Simulation summary

1. Ba3NiAu in C2/m: r²SCAN+rVV10 volume per atom 39.3 Å^3/atom
2. K2AgIn3Se6 in C2/c: B3LYP volume per atom 32.8 Å^3/atom; vs expt.: volume = 29.69 Å³/atom (293 K, diffraction)
3. Co₂Ni₂SeS₇ in P1: r²SCAN volume per atom 15.1 Å^3/atom
4. SrYAlS4 in P21/m: r²SCAN volume per atom 23.7 Å^3/atom
5. Pt₁₂Pd₃Mn in P4/mmm: r²SCAN volume per atom 15.1 Å^3/atom
6. PdSe2Br6 in P-1, at 4 GPa: rev-vdW-DF2 volume per atom 25.7 Å^3/atom
7. wurtzite mercuric selenide in P6₃mc: GGA-PBEsol volume per atom 28.8 Å^3/atom; vs expt.: HgSe (F-43m): volume = 28.07 Å³/atom (diffraction)
8. Nd2Zr2O7 in Fd-3m: LAK volume per atom 14.3 Å^3/atom; vs expt.: volume = 13.86 Å³/atom (diffraction)
9. Sn₃Si₄C₃ in R3m, biaxially strained by +2% in the (0001) plane: r²SCAN+SOC volume per atom 18.5 Å^3/atom
10. NbW₂ in Cmmm: r²SCAN volume per atom 16.5 Å^3/atom
11. Al₂InN₃ in I4̄m2: vdW-DF-cx volume per atom 12.1 Å^3/atom
12. cubic dicalcium stannide: HSE06 volume per atom 36.1 Å^3/atom